Calculated properties

| compound | space group | case | theory | remark | static dielectric constant κ | experimental value |
|---|---|---|---|---|---|---|
| CuInGeS4 | I-4 | - | r²SCAN | - | 9.4 | - |
| Magnéli phase V4O7 | - | - | PBEsol+U | - | 28.6 | - |
| BaLa2O4 | Fd-3m | - | r²SCAN | - | 18.3 | - |
| ordered Sn0.75Ge0.25O2 | P-4m2 | - | r²SCAN | - | 15.1 | - |
| Sr2ScInS5 | Cmc21 | - | r²SCAN | - | 16.3 | - |
| brannerite-type ZnV2O6 | C2/m | - | r²SCAN | - | 18.9 | static permittivity 14.6 (polycrystal, microwave dielectric measurement) |
| CaCrO4 | Cmcm | - | r²SCAN | - | 8.2 | - |
| LaCoPoO6 | P312 | +3% biaxial strain in the (0001) plane | r²SCAN | - | 16.9 | - |
| RbTlO2 | R-3m | - | r²SCAN | - | 13.4 | - |
| C13H9MnNO5 | Imma | - | r²SCAN+rVV10 and HSE06 | has imaginary modes | 4.0 | - |
| NaCaLaBr6 | P3 | -2.25% biaxial strain in the (11-20) plane | GGA-PBEsol | - | 11.6 | - |
| MgSeO4 | Pmn21 | - | GGA-PBEsol | - | 7.2 | - |
| Mg2InSbO6 | R3 | - | r²SCAN | - | 10.5 | - |
| KAlSbH | R3m | -1% biaxial strain in the (0001) plane | r²SCAN | - | 8.9 | - |
| ordered Hf0.75Zr0.25S2 | R-3m | - | r²SCAN and r²SCAN+rVV10 | - | 26.6 | - |
| Ba2ZnO3 | C2/c | - | r²SCAN0 | - | 17.4 | - |